First-principles data

HSE06 predicts that Ba3Cu2O5 (space group Immm, no. 71) has a calculated electronic band gap of 2.28 eV.
r2SCAN predicts that BaZn2Ga (space group Amm2) has a calculated electronic band gap of 0.00 eV.
HSE06 gives K2TeO2F4 (space group I4/m) a calculated electronic band gap of 5.43 eV.
r2SCAN gives BaNi2Si (space group R-3m, no. 166) a calculated electronic band gap of 0.00 eV.
HSE06 gives Ba5Zr2N6 (space group C2/c) a calculated electronic band gap of 2.11 eV.
HSE06 predicts that Cl8Na6Sr (space group Fm-3m, no. 225) has a calculated electronic band gap of 6.59 eV.
HSE06 gives Co2Ni6Pt (space group C2/m, no. 12) a calculated electronic band gap of 0.00 eV.
HSE06 gives Sc3Se2Si(010) surface (space group Immm, no. 71) (10.8 Å thick) a calculated electronic band gap of 0.00 eV.
HSE06 predicts that Bi2Cu3LuO3Se3 (space group Pmmn, no. 59) has a calculated electronic band gap of 1.78 eV.
HSE06 predicts that C7H8IN (space group P212121, no. 19) has a calculated electronic band gap of 4.16 eV.
SCAN0 predicts that Al3As3GaSb (space group P3m1, no. 156) ((0001) in-plane biaxial strain of +2.4%) has a calculated electronic band gap of 1.28 eV.
PBEsol gives NiSiTa (space group P-62m, no. 189) a calculated electronic band gap of 0.00 eV.
HSE06 predicts that MnO8Pd3 (space group R-3m, no. 166) has a calculated electronic band gap of 3.11 eV.
When unstrained InPt3 (Cu3Au type, Pm-3m) is measured, the band gap is 0 eV (a metal, no gap). HSE03 gives InPt3 (space group I4/mmm, no. 139) ([110] axis strained uniaxially by +1.6%) a calculated electronic band gap of 0.00 eV.
HSE06 gives Cs5F2NbO4 (space group Amm2, no. 38) a calculated electronic band gap of 5.20 eV.
HSE06 gives OSr2Te(110) surface (space group Cmcm, no. 63) (12.2 Å thick) a calculated electronic band gap of 2.47 eV.
When unstrained HgS (cinnabar (alpha), P3121) is measured, the band gap is 2.1 eV (direct). rev-vdW-DF2 predicts that cinnabar (HgS) (space group P3221) (+0.75% uniaxial strain along [0001]) has a calculated electronic band gap of 1.23 eV.
an optimally tuned hybrid with spin-orbit coupling gives Cu2B2Se3S (space group C2) a calculated electronic band gap of 2.50 eV.
HSE06 predicts that Ba3Np2O9Zn (space group P-3m1, no. 164) has a calculated electronic band gap of 2.63 eV.
TASK predicts that tetragonal garnet calcium metagermanate has a calculated electronic band gap of 4.36 eV.
r2SCAN predicts that B6O18Pb8Zn (space group R-3, no. 148) has a calculated electronic band gap of 3.30 eV.
r2SCAN predicts that CdPoO3 (space group R3c) has a calculated electronic band gap of 3.05 eV.
As measured, PdSe2 (Pbca) has a band gap of 0.4 eV (powder, resistivity). HSE06 gives PdSe2 (space group Pnnm) a calculated electronic band gap of 0.00 eV.
r2SCAN predicts that Sc3YN2 (space group P63/mmc) (+1.2% biaxial strain in the (0001) plane) has a calculated electronic band gap of 0.00 eV.